Calculated properties

La3Ir4Sn13 [Pm-3n] was studied in r²SCAN, where its mean Bader charge on lanthanum atoms equals 1.50 e, its mean Bader charge on iridium atoms equals -1.38 e and its mean Bader charge on tin atoms equals 0.08 e.

An As-on-Ga antisite (As_Ga) in chalcopyrite Ga2SbAs was studied in r2SCAN+rVV10 with HSE06 band edges, where its emission linewidth at room temperature for electron capture by the +1 charge state equals 0.20 eV.

Mn4YB [P6/mmm, no. 191] was studied in r²SCAN, where its reflection dip wavelength λ_dip equals 410 nm and its dip reflectance equals 43 %.

Within r²SCAN, B substituting for Ge or Si at the Ge/Si(001) heterointerface (1.69×10¹⁴ cm⁻²) is found to have an energy on the substitutional site in the interior of Si relative to the main interface site of 0.35 eV, an energy for Si-site substitution in the sixth atomic plane of Si with respect to the main interfacial site of 0.30 eV, a substitutional impurity energy in the third atomic plane of silicon, referenced to the principal interface site of 0.18 eV, an energy at the substitutional site in the second Si atomic layer relative to the main interface site of 0.10 eV, a site energy w.r.t. the main interface site (substitutional, 1st Si atomic layer) of 0.11 eV and a site energy w.r.t. the main interface site (substitutional, 1st Ge atomic layer) of 0.00 eV.

The (100) surface of Mg3MnO2(BO3)2 [C2/m] (ending in O over Mg, O and B) was studied in r2SCAN+U, where its specific surface energy equals 0.6 J/m2.

TiZr6Hf [Amm2, no. 38] was studied in r²SCAN, where its 400–700 nm absorption cross section per volume of a sphere in water in the small-particle limit equals 12 μm²/μm³ and its 700–1350 nm absorption cross section per volume of a sphere in water in the small-particle limit equals 3.6 μm²/μm³.

Within r²SCAN, IrPSe [Pca21] (at 300 K) is found to have a 50% thermal conductivity accumulation frequency at 100 nm grain size of 101 cm-1 and a 90% thermal conductivity accumulation frequency at 100 nm grain size of 159 cm-1.

The (101) surface of Na2Mg2NiH6 [Pnma] (ending in Na over 2 H (out of NaH2), Na, Na (out of NaH2) and NaH3) was studied in r²SCAN, where its onset of empty surface states below the bulk CB edge equals 0.22 eV and its direction-averaged surface stress (tensile positive) equals 0.0 N/m.

Within HSE, ZnLu [Pm-3m, no. 221] (in the unit cell of ZrZn) is found to have an average DOS within approximately ±0.2 eV of the Fermi level of 0.578 states/eV per atom and a mean Fermi velocity ⟨vF⟩ of 5.565 10⁵ m/s.

Within r2SCAN+rVV10, Hf2Y2O7 pyrochlore (111) is found to have a specific surface energy of 1.2 J/m2.

Bi2TiZr2Sc [I4mm, no. 107] was studied in r2SCAN+SOC, where its magnetocrystalline anisotropy energy per unit volume equals 0.39 MJ/m³ and its magnetocrystalline energy equals 0.35 meV per magnetic atom.

AgTmSe2 [P-421m, no. 113] was studied in r²SCAN, where its average DOS within approximately ±0.2 eV of the Fermi level equals 0.585 states/eV per atom, its near-EF spin polarization equals -75.19 % and its maximum site-projected spin moment equals 1.702 μ_B.

Within r²SCAN, the (110) surface of CuMnFeS4 [P4122] (ending in Cu over Mn2Fe2S8) is found to have an outward relaxation of surface Cu atoms relative to the slab center of -1.97 Å.

Within r²SCAN, C [Fd-3m, no. 227] (ε_[111] = -1.2%, uniaxial) is found to have a lowest ω_opt(Γ) (< 0 if imaginary) of 1326 cm-1, a Tr(κL)/3 at room temperature of 2431 W/m-K, a lattice thermal conductivity κ⊥ (normal to c) at room temperature of 2394 W/m-K, a c-axis phonon thermal conductivity κph at room temperature of 2506 W/m-K and an average lattice thermal conductivity of the isotopically pure crystal at room temperature of 3456 W/m-K. As measured, unstrained C (Fd-3m) has a thermal conductivity of 2400 W/(m K) (single crystal, 295 K). As measured, unstrained C (diamond, Fd-3m) has a thermal conductivity of 2000 W/(m K) (type I) and a thermal conductivity of 2000 W/(m K).

Eu2Sr2BaCl10 [I4/mmm, no. 139] was studied in r2SCAN+rVV10, where its number of electrons in occupied 3p states per Cl atom equals 5.6 and its chlorine 3p band centre (filled states only, valence band top at zero) equals -5.33 eV.

Al7Co16Zr6 [Fm-3m, no. 225] was studied in r²SCAN, where its number of electrons in occupied 4d states per Zr atom equals 3.1, its barycentre of the filled part of the Zr 4d band referenced to the Fermi energy equals -2.09 eV, its number of electrons in occupied 3d states per Co atom equals 7.9, its barycentre of the filled part of the Co 3d band referenced to the Fermi energy equals -2.05 eV, its number of electrons in occupied 3p states per Al atom equals 2.6 and its barycentre of the filled part of the Al 3p band referenced to the Fermi energy equals -3.24 eV.

Within MACE-MPA-0 (machine-learned potential), rock-salt CdS [Fm-3m, no. 225] (+0.5% (110) biaxial strain) is found to have a strain-induced change in total energy of 0.375 meV/atom and a direction-averaged in-plane stress σip (positive for tension) of 0.575 GPa.

Within HSE, Ba3TiO5 [I4/mcm] is found to have a calculated band-gap energy of 4.2 eV.

SnGaCa (10-14) [P63/mmc, no. 194] (Ga-terminated, with Sn beneath) was studied in r²SCAN, where its specific surface energy equals 0.7 J/m2.

TiCr2FeO6 [P1, no. 1] was studied in r2SCAN+U, where its average Bader volume per Fe atom equals 9.3 Å^3, its average Bader volume per Cr atom equals 7.7 Å^3, its average Bader volume per Ti atom equals 7.0 Å^3 and its average Bader volume per O atom equals 11.6 Å^3.

melt-quenched amorphous Ge0.72Si0.15Bi0.13O1.935 was studied in r2SCAN+rVV10 (remark: a learned potential made the glass; the cells have voids), where its Cahill-Watson-Pohl minimum thermal conductivity at room temperature equals 0.65 W/m-K, its Cahill–Pohl κ_min in the high-temperature limit equals 0.68 W/m-K, its longitudinal speed of sound equals 3.60 km/s and its shear wave speed equals 2.09 km/s.

Within r²SCAN, Al6Ga12In [R-3m, no. 166] (remark: metallic, and in good metals electrons carry most of the heat) is found to have a bulk/shear modulus ratio of 3.17, a longitudinal elastic wave velocity (vl) of 4.11 km/s, a shear wave velocity of 1.94 km/s, an average elastic wave velocity vm of 2.18 km/s, a θD of 245 K and a minimum lattice thermal conductivity of 0.63 W/m-K.

Pt2Hf2Ca [I4/mmm, no. 139] was studied in r²SCAN, where its reflectivity at 450 nm equals 41 %, its reflectivity at 550 nm equals 38 %, its reflectivity at 633 nm equals 48 % and its reflectivity at 650 nm equals 50 %.

Within r²SCAN, RuO2 [P21/c] is found to have a stiffness coefficient c44 of 201 GPa, a stiffness coefficient c55 of 126 GPa, a stiffness coefficient c66 of 172 GPa, a stiffness coefficient c15 of -1.1 GPa, a stiffness coefficient c25 of -23.0 GPa and a stiffness coefficient c35 of -28.5 GPa.

Within r²SCAN, Al3BC3 [P63cm, no. 185] is found to have a mean Bader charge on aluminum atoms of 2.39 e, a mean Bader charge on boron atoms of 1.96 e and a mean Bader charge on carbon atoms of -3.05 e.

ZnIrRhSc [Pmmm, no. 47] was studied in r²SCAN, where its reflection dip wavelength λ_dip equals 680 nm and its dip reflectance equals 49 %.

NbLaSr2O6 [C2/m, no. 12] (in the unit cell of Ba2LaNbO6) was studied in HSE06+BSE (remark: doubtful), where its Eb^exc of the direct-exciton ground state equals 0.807 eV, its lowest bright exciton energy equals 4.191 eV and its RI at 589 nm (incl. excitons) equals 2.192.

NbFeBa2O6 [Fm-3m, no. 225] was studied in PET-OMat-S (machine-learned potential) (remark: not the ground state), where its mean atomic volume equals 14 Å3/atom.

Within r2SCAN+rVV10, Sc8SnSb5 [I-4] is found to have a magnetic moment of 0.4 μB/atom.

TiTbLa2O6 [P21/m, no. 11] was studied in r2SCAN+U, where its calculated density equals 6.81 g/cm³ and its formation energy ΔEcp relative to the most competing phases equals 53 meV/atom.

Within r²SCAN, Pd2SrF11 [I4/mcm, no. 140] is found to have a mean atomic volume of 15 Å3/atom.

Within r²SCAN, WNb [Fd-3m, no. 227] (remark: metallic, and in good metals electrons carry most of the heat) is found to have a Wiedemann–Franz electronic thermal conductivity at room temperature of 120 W/m-K, a bulk/shear modulus ratio of 3.22, a longitudinal elastic wave velocity (vl) of 5.03 km/s, a shear wave velocity of 2.35 km/s, an average elastic wave velocity vm of 2.65 km/s, a θD of 308 K and a minimum lattice thermal conductivity of 0.83 W/m-K.